DFT results

In<sub>2</sub>AsP (001)/V interface | r2SCAN with HSE06 band edges (remark: this method failed a lab check: a barrier's change between two contacts on one III–V crystal; this method failed a lab check: a barrier's change between two nitrides or other such compounds on Si or Ge) | Schottky barrier Φ<sub>n</sub> 0.150 eV | Schottky barrier Φ<sub>p</sub> 0.601 eV
Bi<sub>4</sub>SiSe<sub>7</sub> in P-3m1, #164, n-type conduction | r2SCAN+SOC (remark: The undoped crystal's own electrons and holes change the coefficient by 10 μV/K or more up to 10¹⁸ per cm³ at 300 K, up to 10¹⁹ at 600 K and up to 10²⁰ at 900 K, and the second set's often at heavier doping and lower temperature too. Those values hang on the gap, and on giving electrons and holes the same relaxation time. r2SCAN usually makes a gap too narrow. HSE06 gives these bands a gap of 0.22 eV) | thermopower at room temperature for a doping level of 1e+18 cm⁻³ -159 μV/K | thermopower at room temperature for a doping level of 1e+19 cm⁻³ -115 μV/K | thermopower at room temperature for a doping level of 1e+20 cm⁻³ -44 μV/K
Hg7ZnTe8 in Amm2, Au substituting for Hg (site 2 of 4), 1 in 14 | BEEF-vdW (remark: doubtful: it includes the strain energy of another functional's geometry) | substitution energy 0.34 eV
Rb2PoS3 in P21/c | r2SCAN+rVV10 | enthalpy of formation -0.85 eV per atom
BaMn2(PO4)2 in R-3 | r2SCAN+U | principal component of the electric field gradient at the barium site 7.88 ×10²¹ V/m² | EFG asymmetry parameter η at the Ba site 0.00 | magnitude of C<sub>Q</sub>(Ba) 45.0 MHz | highest ν<sub>NQR</sub>(Ba) 22.5 MHz | principal component of the electric field gradient at the manganese site -0.94 ×10²¹ V/m² | EFG asymmetry parameter η at the Mn site 0.00
hafnium zirconium oxide (HfZrO<sub>4</sub>) in Pc, #7, Ta<sub>Hf</sub>-La<sub>Zr</sub>, ordered alloy structure | HSE | pair binding energy (> 0 is attractive) for (La<sub>Zr</sub>–Ta<sub>Hf</sub>)<sup>+1</sup> from La<sub>Zr</sub><sup>0</sup> + Ta<sub>Hf</sub><sup>+1</sup> 0.15 eV | pair binding energy (> 0 is attractive) for (La<sub>Zr</sub>–Ta<sub>Hf</sub>)<sup>0</sup> from La<sub>Zr</sub><sup>-1</sup> + Ta<sub>Hf</sub><sup>+1</sup> 0.32 eV | pair binding energy (> 0 is attractive) for (La<sub>Zr</sub>–Ta<sub>Hf</sub>)<sup>-1</sup> from La<sub>Zr</sub><sup>-1</sup> + Ta<sub>Hf</sub><sup>0</sup> 0.18 eV
YCuBN in P4/nmm | r²SCAN | D(E<sub>F</sub>) 0.29 per eV per atom
SrAg5 in P6/mmm | r²SCAN | T<sub>vis</sub> of a 10 nm film 50 % | spectral width of the hyperbolic regime 0.00 eV | average interband ε₂ between 800 and 2500 nm 17
P-3m1 ZrTe2(0001) on Pnma TlF3(101) | r2SCAN+rVV10 (remark: this method failed a lab check: work of separation) | work of separation 0.48 J/m2
LaPdSn2 in Pnma | GGA-PBEsol (remark: doubtful) | DOS within ~0.4 eV of E<sub>F</sub> 0.478 states/eV per atom
In2AsSb in Pmn21 | PBEsol+D3(BJ) | computed energy gap 0.00 eV; vs observed: InAs0.50Sb0.50 (alloy, zinc blende, F-43m): band gap = 0.11 eV (film, 5 K, magneto-infrared transmission)
B<sub>2</sub>O<sub>3</sub>NH<sub>3</sub> in P1, #1 | HSE | computed minimum direct band gap 7.17 eV
Cd2TeSe in R3m | r2SCAN+rVV10 | energy above the convex hull 19 meV/atom | crystal binding energy relative to isolated atoms 2.57 eV per atom | theoretical density 5.70 g cm⁻³ | energy of formation including the spin-orbit interaction -0.597 eV per atom
C<sub>14</sub>H<sub>11</sub>ClN<sub>2</sub>O in P-1, #2 | r2SCAN+rVV10 | elastic constant C<sub>45</sub> 0.4 GPa | elastic constant C<sub>46</sub> 0.9 GPa | elastic constant C<sub>56</sub> 0.6 GPa
MnFe2Sb2(PO4)6 in R-3, at 300 K | r2SCAN+U | median group velocity of heat-carrying phonons 2.2 km/s
cesium lead nickel chloride (CsPb<sub>2</sub>NiCl<sub>8</sub>) in P-1, #2 | r2SCAN+U+rVV10 | μ_0M_s 0.037 T | spin polarization at E<sub>F</sub> 67 %
calcium thorium fluoride (CaThF<sub>6</sub>) in Fm-3m, #225 | r²SCAN | atomic volume 22.6 A^3/atom
zinc lead fluoride (ZnPbF<sub>6</sub>) in R-3, #148 | AM05 | lowest optical-branch frequency at the BZ center (negative for an imaginary mode) 98.20 cm-1
CdCu<sub>2</sub>SiSeS<sub>3</sub> in Cm, #8, N<sub>Se</sub> defect | r2SCAN with HSE06 band edges (remark: further charges may be stable) | (0/-1) acceptor level above the valence band 0.56 eV | (0/-1) acceptor level below the conduction band 1.53 eV
ZnTe in F-43m, Zn vacancy | r2SCAN+rVV10 with HSE06 band edges (remark: further charges may be stable) | (-1/-2) double acceptor level above the valence band 0.70 eV | (-1/-2) double acceptor level below the conduction band 1.62 eV
lithium chromium oxide (LiCr<sub>3</sub>O<sub>8</sub>) in C2/m, #12 | r2SCAN+U | enthalpy of formation -1.92 eV per atom
Zr-Fe compound Zr<sub>3</sub>Fe<sub>2</sub> in P4/mmm, #123 | r²SCAN | slope of ln(magnetic moment) vs. ln(volume) 2.98 | bulk modulus B 110 GPa
bismuth tungsten oxide (Bi<sub>2</sub>WO<sub>6</sub>) in Cmc2<sub>1</sub>, #36, n-type conduction | r2SCAN+SOC | thermopower at 900 K for a doping level of 1e+18 cm⁻³ -646 μV/K | thermopower at 900 K for a doping level of 1e+19 cm⁻³ -448 μV/K | thermopower at 900 K for a doping level of 1e+20 cm⁻³ -252 μV/K
Mn4N in Pm-3m, +1.6% uniaxial strain along [111] | LDA | computed energy gap 0.00 eV